| Crystal | Symmetry | Case | Theory | Result | measured |
|---|---|---|---|---|---|
| monoclinic K<sub>2</sub>LiBO<sub>3</sub> | #12 | - | r²SCAN | mass density 2.10 g/cm³; energy above the lowest-energy combination of other phases 82 meV atom⁻¹; cohesive energy 4.72 eV atom⁻¹ | K2LiBO3 (C2): density 2.5 g/cm³ (single crystal, calculated from the measured cell, X-ray diffraction) |
| rhombohedral Nb<sub>2</sub>GeB<sub>2</sub> | #166 | - | r²SCAN | total magnetic moment per atom 0.00 μB per atom | - |
| triclinic UZrO<sub>4</sub> | #2 | - | r²SCAN | average voltage vs. Li down to 0.05 V 0.40 V; Li storage capacity down to 0.05 V 273 mAh/g; ΔV/V<sub>0</sub> after Li uptake to a lower cutoff of 0.05 V 39 % | - |
| L12 LuPt3 | Pm-3m | - | PET-OMat-S (machine-learned potential) | lowest zone-center optical phonon frequency (negative if imaginary) 115.6 1/cm | - |
| CdGa2HfN4 | R3m | - | r2SCAN+rVV10 | E<sub>f</sub> -0.85 eV atom⁻¹ | - |
| tetragonal Tl<sub>2</sub>CdSnTe<sub>4</sub> | #121 | - | r2SCAN+rVV10 | theoretical bandgap 0.53 eV | - |
| CrB-type NiB | - | -0.8% biaxial strain parallel to (100) | GGA-PBEsol | cell volume per atom 7.8 Å³ per atom | unstrained NiB (Cmcm): volume 8.02 Å³/atom (diffraction) |
| NaCl-type ScSb | - | - | PET-OMAD-S (machine-learned potential) | cell volume per atom 24.4 Å³ per atom | volume 24.87 Å³/atom (diffraction) |
| hexagonal Bi<sub>3</sub>(TeO<sub>6</sub>)(BO<sub>3</sub>) | #173 | - | HSE06, on the structure from r2SCAN, of the electrons alone, at long wavelengths | birefringence at the HSE06 level 0.003; HSE06 refractive index 2.126 | - |
| antifluorite Rb2Te | Fm-3m | -1% uniaxial strain along [001] | PET-OMAD-S (machine-learned potential) | total energy per atom referenced to zero strain 0.257 meV atom⁻¹; uniaxial stress (+ tensile, − compressive) -0.166 GPa | - |
| GaBP2 | P3m1 | +3% biaxial strain in the (0001) plane | GW (G0W0@PBE) | theoretical bandgap 1.27 eV | - |
| monoclinic ordered Zr<sub>0.5</sub>Ti<sub>0.5</sub>Se<sub>2</sub> | #10 | two-dimensional structure, 2-layer | PBE+D3(BJ) | energy of cleavage 0.53 J/m^2 | - |